First-principles data

Compound & Symmetry & Case & Functional & Remark & Result & lab value \\
\hline
Au$_{4}$Hf & I4/m & +0.5% uniaxial strain along [001] & PET-OMat-S (machine-learned potential) & - & lowest optical phonon at the zone centre (negative if imaginary) 68.55 cm⁻¹ & - \\
Rb$_{2}$B$_{10}$O$_{14}$(OH)$_{4}$·H$_{2}$O & P$\bar{1}$ & - & r²SCAN with spin–orbit coupling & - & valence spin splitting 0.00 meV; valence spin splitting coefficient α 0.00 eV Å; conduction spin splitting 0.00 meV; conduction spin splitting coefficient α 0.00 eV Å & - \\
NiAs-type SnPt & - & +2.25% biaxial strain in the (11-20) plane, other dimensions held & DFT (LDA) & - & density of states within about 0.2 eV of the Fermi level 0.437 states/eV per atom; mean Fermi velocity 8.399 10⁵ m/s & - \\
Co$_{3}$Ni$_{2}$Rh & P4/mmm & - & DFT-HSE06 & doubtful: it relaxed to a cell whose proportions differ from the given one's by over 8% & computed band gap 0.00 eV & - \\
PuYK$_{2}$Te$_{4}$ & P2/m & - & r²SCAN+rVV10 & - & electrons per atom (filled shells, Te 5s) 1.7; band centre from the valence band top (filled shells, Te 5s) -10.32 eV; electrons per atom (filled shells, Te 5p) 4.7; band centre from the valence band top (filled shells, Te 5p) -1.91 eV & - \\
TeSe$_{2}$ & R$\bar{3}$m & - & r²SCAN+rVV10 & - & layer ionisation energy 5.73 eV; layer electron affinity 5.06 eV; layer thickness between outermost nuclei 3.32 Å; layer strain when freed 0.2 %; layer spacing in the crystal 6.90 Å; shortest contact between layers 3.56 Å & - \\
TiN(100)/Sb$_{2}$Te$_{3}$(0001) interface & - & - & r²SCAN+rVV10 & - & shortest distance across 3.06 Å; interface dipole -1.31 eV & - \\
VInBaF$_{6}$ & P3m1 & - & r²SCAN+U & - & mean on site force constant (Ba) 68 N/m; mean on site force constant (In) 37 N/m; mean on site force constant (V) 402 N/m; mean on site force constant (F) 87 N/m & - \\
PdIrZrSc & F$\bar{4}$3m & - & DFT-r2SCAN & - & states at the Fermi level per eV per atom of its element (Sc 3d) 0.53; states at the Fermi level per eV per atom of its element (Zr 4d) 0.84; states at the Fermi level per eV per atom of its element (Ir 5d) 0.27; states at the Fermi level per eV per atom of its element (Pd 4d) 0.29 & - \\
Zn$_{2}$Ir$_{2}$Ni$_{3}$ & C2/m & - & DFT-r2SCAN & - & hydrostatic bulk modulus 197 GPa & - \\
WSeTe on PtTe2 & - & - & r²SCAN+rVV10 & - & binding energy 15.59 meV/Å²; spacing 3.912 Å; interface dipole -0.141 eV & - \\
OsSeS & P2$_{1}$/c & - & DFT-r2SCAN & - & energy above hull 31 meV/atom; cohesive energy 4.89 eV/atom; density 9.79 g/cm³; formation energy with spin-orbit coupling -0.342 eV/atom & - \\
rutile GeO2 & P42/mnm & Al on Ge's site next to F on O's site & DFT-HSE06 & - & binding energy (positive if they attract) (Fermi level at the valence band's top) 0.46 eV; binding energy (positive if they attract) (Fermi level at mid-gap) 0.69 eV; binding energy (positive if they attract) (Fermi level at the conduction band's bottom) 0.69 eV; binding energy (positive if they attract) (between neutral defects) 4.19 eV & - \\
BiSb$_{4}$S$_{8}$ & F$\bar{4}$3m & - & r²SCAN+rVV10 & - & states at the Fermi level per eV per atom of its element (Bi 6s) 0.32; states at the Fermi level per eV per atom of its element (Bi 6p) 0.066; states at the Fermi level per eV per atom of its element (Sb 5s) 0.40; states at the Fermi level per eV per atom of its element (Sb 5p) 0.097; states at the Fermi level per eV per atom of its element (S 3p) 0.84 & - \\
NdBi2O4Cl & P4/mmm & - & DFT-r2SCAN & - & highest phonon frequency 564 cm-1; mean phonon frequency 251 cm-1; Debye temperature of the mean phonon frequency 482 K; widest phonon gap 0 cm-1; zero point energy 46.7 meV/atom; isochoric specific heat at 298 K 0.259 J/(g K) & - \\
InGaAs$_{2}$(001) [zincblende (100)]/ZnSe(100) interface, lattice match 2 & - & - & r²SCAN+rVV10 & - & shortest distance across 2.39 Å & - \\
NiSr$_{4}$ & Pm$\bar{3}$m & - & DFT-r2SCAN & - & wavelength (dip in reflectance) 480 nm; reflectance (dip in reflectance) 55 % & - \\
La$_{2}$B$_{8}$O$_{15}$ & P2/c & - & DFT-r2SCAN & - & energy above hull 10 meV/atom; cohesive energy 6.90 eV/atom; density 4.62 g/cm³ & - \\
Fr5CuO2Po & P4/mmm & +1.5% uniaxial strain along [110] & DFT-r2SCAN & - & lowest optical phonon at the zone centre (negative if imaginary) 25.92 cm⁻¹ & - \\
Ga$_{2}$In$_{2}$Mg$_{7}$ & C2/m & - & DFT-r2SCAN & - & absorption of a small sphere in water (400 to 700 nm) 6.9 μm²/μm³; absorption of a small sphere in water (700 to 1350 nm) 1.8 μm²/μm³ & - \\
tetragonal gadolinium molybdate & - & chlorine incorporated on the oxygen sublattice (site 3 of 4), 1 in 24 & DFT-r2SCAN & - & computed widest gap near the Fermi level 2.600 eV; computed gap between filled and empty levels 1.090 eV & - \\
Ag$_{5}$LaBa$_{2}$O$_{6}$ & C2/m & - & r²SCAN shifted to the HSE06 gap & - & refractive index at 589 nm (along b) 2.41; refractive index at 589 nm (at 47° from a) 2.55; refractive index at 589 nm (at 33° from c) 2.81 & - \\
Al$_{6}$BAs$_{7}$ & R3m & - & optB86b-vdW & - & computed band gap 0.40 eV & - \\
lithium ytterbium oxide & - & (001)-oriented film, about 7 Å thick & DFT-PBEsol & 4f levels left out & ionization potential 4.59 eV & - \\
VMo5 & Cmmm & - & DFT-r2SCAN & - & shear modulus 117 GPa; Young's modulus 307 GPa; Poisson ratio 0.30; density 9.65 g/cm³; hydrostatic bulk modulus 262 GPa; universal anisotropy index 0.35 & - \\
Cd$_{2}$SrF$_{6}$ & P$\bar{3}$1m & - & vdW-DF-cx & - & computed band gap 4.09 eV & - \\
Zn$_{2}$Cu$_{4}$Sc & I4/mmm & - & DFT-r2SCAN & metallic, and in good metals electrons carry most of the heat & bulk over shear modulus 3.06; longitudinal sound speed 4.88 km/s; transverse sound speed 2.33 km/s; mean sound speed 2.62 km/s; Debye temperature 327 K; minimum lattice thermal conductivity 0.93 W/(m K) & - \\
WLa$_{2}$O$_{6}$ & P2/c & - & DFT-r2SCAN & - & volume 14.3 Å³ per atom & WLa2O6 (Pmn21): volume = 15.04 Å³/atom (298 K, diffraction) \\
Sr2PbO4-type cadmium stannate & - & +1.5% uniaxial strain along [001] & DFT-PBEsol & - & volume 12.7 Å³ per atom & unstrained Cd2SnO4 (Pbam): volume = 12.51 Å³/atom (diffraction) \\
In$_{2}$PtIrMg$_{4}$ (11$\bar{2}$0) & P$\bar{6}$m2 & 4.6 Å film & DFT-r2SCAN & - & mean distance to the nearest neighbour 2.707 Å; distance between the film's outermost nuclei 3.307 Å; shortest distance between two atoms 2.646 Å & - \\
Zn$_{2}$Ca$_{6}$O & P2$_{1}$/c & - & DFT-r2SCAN & the magnetic order is undecided & net magnetic moment 0.01 μB per atom & - \\
SrF$_{2}$(110)/MoO$_{3}$(100) interface, lattice match 2 & - & - & r²SCAN+rVV10 & - & work of separation 0.238 J/m²; shortest distance across 2.71 Å; interface dipole 0.161 eV & - \\